DFT results

DFT-r2SCAN predicts that the HfMoP (10-10) surface (P-62m, no. 189) has a work function φ of 3.89 eV.

DFT-r2SCAN gives the C15 ScCo₂ (110) surface (terminated by ScCo over Co) a work function φ of 3.36 eV.

DFT-r2SCAN predicts that the Rh₂O₃ (001) surface (Immm, no. 71) has a work function φ of 5.73 eV.

DFT-r2SCAN predicts that the TiIrGe (101) surface (Pnma, no. 62) has a work function φ of 4.25 eV.

DFT-HSE06 gives a (100)-oriented film of Hf₃Si (thickness of about 11 Å, with substitution of the outermost Hf by Zr) a work function φ of 3.60 eV.

DFT-r2SCAN gives the Ti₃Sn (110) surface (Pm-3m, no. 221) (terminated by a half-occupied layer of Ti over TiSn) a work function φ of 3.67 eV.

DFT-r2SCAN gives the SnTaS₂ (10-11) surface (P6₃/mmc, no. 194) (terminated by Sn over S) a work function φ of 4.33 eV.

DFT-r2SCAN gives the Cu₅GeP (001) surface (P4/mmm, no. 123) a work function φ of 5.17 eV.

DFT-HSE06 predicts that the (111) surface of Te (Pm-3m) (9.1 Å film) has a work function φ of 4.61 eV. As measured, Te (P3121) has a work function of 4.95 eV.

DFT-r2SCAN predicts that the (10-11) surface of hexagonal ZrO (P-62m) (ending in O over Zr) has a work function φ of 3.14 eV.

DFT-PBEsol gives the (010) surface of Sn2SiGe2 (C2/m) (3.8 Å film) a work function φ of 4.51 eV.

DFT-r2SCAN predicts that the (110) surface of ZrFe4Al8 (I4/mmm) (ending in half a plane of Fe over 2 Al) has a work function φ of 4.23 eV.